Calculated properties

| Crystal | Space group | System | Method | Directionally averaged linear coefficient of thermal expansion (CTE) at 300 K [ppm/°C] | Thermodynamic Grüneisen parameter γth at 300 K | Heat capacity at 300 K under constant pressure [J/(mol K)] | S(298.15 K) [J/(mol K)] | expt. |
|---|---|---|---|---|---|---|---|---|
| ordered LaAs0.5P0.5 | P4/mmm, no. 123 | - | PET-OMAD-S (machine-learned potential) | 5.939 | 0.897 | 48.68 | 84.24 | - |
| B1 RbF | - | under 3 GPa | PBEsol | 20.57 | 1.390 | 48.76 | 74.76 | RbF (Fm-3m) at ambient pressure: heat capacity 50.7 J/(mol K) (298 K), standard entropy 78 J/(mol K) (298 K); RbF (NaCl structure, Fm-3m) at ambient pressure: Grüneisen parameter 1.37 (298 K, thermal expansion data); RbF (rock-salt, Fm-3m) at ambient pressure: linear thermal expansion coefficient 27 10⁻⁶/K |
| LaRu2Si2 | Fmmm | - | PBEsol | 6.700 | 1.259 | 113.20 | 137.80 | - |
| AlN | F-43m, no. 216 | - | PBEsol | 3.071 | 0.771 | 30.58 | 20.68 | AlN (P63mc): heat capacity 30.2 J/(mol K) (300 K, tabulated as constant-volume specific heat), standard entropy 20.2 J/(mol K) (298.15 K, evaluated compilation); AlN (wurtzite, P63mc): linear thermal expansion coefficient 4.4 10⁻⁶/K (ceramic, 298 to 673 K) |
| antiperovskite La3InN | Pm-3m | - | PBEsol | 8.307 | 1.162 | 121.80 | 207.40 | - |
| LiScAl6 | Fm-3m, no. 225 | - | PBEsol | 14.93 | 1.577 | 183.68 | 194.24 | - |
| carobbiite (KF) | - | - | LDA | 25.66 | 1.522 | 48.28 | 62.04 | linear thermal expansion coefficient 30 10⁻⁶/K, Grüneisen parameter 1.45 (298 K, thermal expansion), heat capacity 11.5 cal/(mol K) (273 K), standard entropy 66.57 J/(mol K) (298 K) |
| L1₂-ordered AgPt3 | - | - | PET-OMAD-S (machine-learned potential) | 9.137 | 2.292 | 98.16 | 155.20 | - |
| rocksalt KCl | Fm-3m, no. 225 | - | PBEsol | 38.02 | 1.606 | 51.22 | 82.98 | linear thermal expansion coefficient 36.6 10⁻⁶/K (300 K), Grüneisen parameter 1.45 (high-temperature limit, thermal expansion data), heat capacity 51.3 J/(mol K) (298 K), standard entropy 82.59 J/(mol K) (sylvite, 298 K) |
| Na2HF | P4/mmm, no. 123 | - | PBEsol | 34.40 | 1.463 | 81.84 | 90.44 | - |
| AgAlTe2 | I-42d, no. 122 | - | PET-OMAD-S (machine-learned potential) | 5.723 | 0.624 | 94.72 | 167.48 | - |
| zincblende ZnO | - | under 6 GPa | PBE | 2.344 | 0.392 | 39.96 | 45.32 | ZnO (P63mc) at ambient pressure: linear thermal expansion coefficient 3 10⁻⁶/K (ceramic, 298 K, 0.5% porosity), Grüneisen parameter 0.81, standard entropy 44 J/(mol K) (298 K); ZnO (wurtzite, P63mc) at ambient pressure: heat capacity 41 J/(mol K) |
| ordered Zr0.5Ti0.5C | P4/mmm, no. 123 | - | PET-OMAD-S (machine-learned potential) | 7.981 | 1.982 | 37.62 | 31.64 | - |
| CaCd | R-3m | - | PBEsol | 20.55 | 1.456 | 50.78 | 90.38 | - |
| B2 LuZn | Pm-3m, no. 221 | - | PET-OMAD-S (machine-learned potential) | 13.86 | 1.519 | 49.70 | 89.10 | - |
| ZB InP | - | under 6 GPa | PBEsol | 0.940 | 0.168 | 44.34 | 63.26 | InP (F-43m) at ambient pressure: Grüneisen parameter 0.6 (high-temperature value, thermal expansion), heat capacity 45.4 J/(mol K) (298 K), standard entropy 59.8 J/(mol K) (298.15 K, evaluated compilation); InP (zincblende, F-43m) at ambient pressure: linear thermal expansion coefficient 4.5 10⁻⁶/K (298 K) |
| ordered Cd0.25Hg0.75S | P-43m, no. 215 | - | PBEsol | 2.972 | 0.352 | 46.82 | 83.66 | - |
| NaScS2 | R-3m, no. 166 | - | PET-OMAD-S (machine-learned potential) | 17.13 | 1.383 | 93.48 | 111.88 | - |
| rocksalt SrS | - | - | PBE | 14.51 | 1.497 | 48.40 | 69.86 | linear thermal expansion coefficient 14 10⁻⁶/K (rock salt, 298 K), heat capacity 48.7 J/(mol K) (298 K), standard entropy 68.2 J/(mol K) (cubic, 298 K) |
| CuAgIn2Te4 | I-4, no. 82 | - | PET-OMAD-S (machine-learned potential) | 4.946 | 0.529 | 194.48 | 366.56 | - |
| layered hexagonal ScN | - | - | PET-OMAD-S (machine-learned potential) | 6.126 | 1.272 | 37.42 | 30.44 | ScN (Fm-3m): linear thermal expansion coefficient 8.1 10⁻⁶/K (Debye-Scherrer X-ray diffraction), heat capacity 37.1 J/(mol K) (298.15 K); ScN (cubic, Fm-3m): standard entropy 29.7 J/(mol K) (298 K) |
| rock-salt LaS | Fm-3m | - | PBEsol | 9.677 | 1.638 | 47.90 | 65.86 | linear thermal expansion coefficient 11.6 10⁻⁶/K (cubic), heat capacity 11.498 cal/(mol K) (298 K), standard entropy 73.2 J/(mol K) (298.15 K) |
| NaCl-type BaS | - | - | PBEsol | 12.89 | 1.442 | 48.86 | 78.66 | linear thermal expansion coefficient 12 10⁻⁶/K (cubic, 298 to 1273 K), heat capacity 49.37 J/(mol K) (298 K), standard entropy 18.7 cal/(mol K) (298.15 K, low-temperature calorimetry) |
| InSb-I | - | - | PBEsol | 5.369 | 0.593 | 48.50 | 88.84 | linear thermal expansion coefficient 4.7 10⁻⁶/K (sphalerite, 300 K), Grüneisen parameter 0.56 (high-temperature value, thermal expansion), heat capacity 48 J/(mol K) (zincblende), standard entropy 86.2 J/(mol K) (zincblende, 298 K) |